DFT results

MACE-MPA-0 (machine-learned potential) gives Cu$_{4}$ZrS$_{4}$ (I-42m, No. 121) (biaxial ε$_{∥}$ = +0.8%, (110) plane) a volume of 19 Å³/atom.
In the lab, unstrained K4HgP2 (R-3m) shows a volume of 35.78 Å³/atom (diffraction). r²SCAN gives K4HgP2 (R-3m) (+0.5% biaxial strain in the (11-20) plane) a volume of 36 Å³/atom.
r2SCAN+rVV10 gives ordered Mg$_{0.25}$Cd$_{0.5}$Zn$_{0.25}$S (I-4, No. 82) a volume of 23 Å³/atom.
r2SCAN+rVV10 gives Ni5Al3 (Cmmm) a volume of 11 Å³/atom.
r²SCAN predicts that SrSnO$_{2}$ (C2/c, No. 15) has a volume of 17 Å³/atom.
r²SCAN gives La$_{2}$RhP (Amm2, No. 38) a volume of 24 Å³/atom.
In experiments on Rb2CuCl4 (Cmce), the volume is 28.70 Å³/atom (diffraction). r2SCAN+D4 predicts that Rb$_{2}$CuCl$_{4}$ (Cmce, No. 64) has a volume of 28 Å³/atom.
r²SCAN gives BaAlGe$_{3}$ (Fmm2, No. 42) a volume of 23 Å³/atom.
PET-MAD-S 1.6 (machine-learned potential) gives Sr$_{2}$Pt$_{4}$AgSb$_{3}$ (P-4m2, No. 115) (-1.5% uniaxial deformation along [001]) a volume of 23 Å³/atom.
Experimentally, Zr2Pd (I4/mmm) has a volume of 19.87 Å³/atom (diffraction). r²SCAN gives Zr$_{2}$Pd (I4/mcm, No. 140) a volume of 20 Å³/atom.
r2SCAN+rVV10 predicts that Sr3NdO4 (Pm-3m) has a volume of 16 Å³/atom.
PET-OMat-S (machine-learned potential) gives Sn$_{5}$Ge$_{10}$Pb (P3m1, No. 156) a volume of 29 Å³/atom.
r²SCAN gives Ba$_{2}$Au$_{4}$Zn$_{3}$Ga (P-4m2, No. 115) a volume of 23 Å³/atom.
r²SCAN predicts that YbMnRhGe$_{2}$ (I-4m2, No. 119) has a volume of 18 Å³/atom.
In experiments on unstrained BiInO3 (Pna21), the volume is 13.99 Å³/atom (diffraction). r²SCAN predicts that BiInO3 (Pna21) (-1.2% biaxial strain in the (001) plane) has a volume of 14 Å³/atom.
MACE-MPA-0 (machine-learned potential) predicts that MoPt$_{4}$ (I4/m, No. 87) has a volume of 15 Å³/atom.
r²SCAN predicts that Ba5Pt2In (Immm) has a volume of 39 Å³/atom.
r²SCAN gives Ni$_{2}$S$_{3}$ (R-3, No. 148) a volume of 16 Å³/atom.
PBEsol predicts that ordered Zr$_{0.5}$Ti$_{0.5}$Ni$_{2}$Si$_{2}$ (Cmmm, No. 65) has a volume of 13 Å³/atom.
r2SCAN+D4 gives InGa$_{3}$Al$_{3}$As$_{7}$ (R3m, No. 160) (biaxial ε$_{∥}$ = -2.25%, (0001) plane) a volume of 23 Å³/atom.
HSE06+D3 gives TiAs$_{2}$O$_{6}$F$_{2}$ (P-3m1, No. 164) a volume of 14 Å³/atom.
PET-OMat-S (machine-learned potential) gives Nb$_{9}$FeRu$_{2}$ (C2/m, No. 12) a volume of 17 Å³/atom.
r2SCAN+rVV10 predicts that NiMn$_{2}$Te$_{6}$ (P-31m, No. 162) has a volume of 25 Å³/atom.
PET-OMat-S (machine-learned potential) gives CoFeSb (P4/nmm, No. 129) a volume of 15 Å³/atom.
MS1 predicts that ScTiFe$_{4}$ (F-43m, No. 216) (remark: doubtful) has a volume of 14 Å³/atom.
rev-vdW-DF2 predicts that TiNbSe4 (P-3m1) has a volume of 22 Å³/atom.
HSE06 predicts that La$_{2}$Zn$_{3}$InAl$_{4}$ (Amm2, No. 38) has a volume of 21 Å³/atom.
r²SCAN gives AgSeO4 (Pnma) a volume of 15 Å³/atom.
r²SCAN predicts that CaAl2Si2-type BaCd2As2 (P-3m1) has a volume of 28 Å³/atom.
r2SCAN+U gives MgMn6SiO12 (I41/acd) a volume of 10 Å³/atom.
SCAN+rVV10 gives K$_{2}$H$_{2}$Se (C2/c, No. 15) a volume of 22 Å³/atom.
r²SCAN gives Ta$_{3}$Fe$_{2}$Si (Fd-3m, No. 227) a volume of 15 Å³/atom.